Formula; Symmetry; experiment; Method; Refraction index; Linear birefringence
KLuO2; R-3m; -; r²SCAN, of the electrons alone, at long wavelengths; 1.851; 0.142
LuPrO3 perovskite; -; -; r²SCAN, of the electrons alone, at long wavelengths; 2.079; 0.071
Mg3N2; P-3m1; Mg3N2 (Ia-3): refractive index = 2.3 (film, at 886 nm, spectroscopic ellipsometry); r²SCAN, of the electrons alone, at long wavelengths; 2.239; 0.146
tetragonal WMgO4; I41/a; WMgO4 (P2/c): refractive index = 2.167 (at 1064 nm, greatest principal value, prisms); r²SCAN, of the electrons alone, at long wavelengths; 1.998; 0.009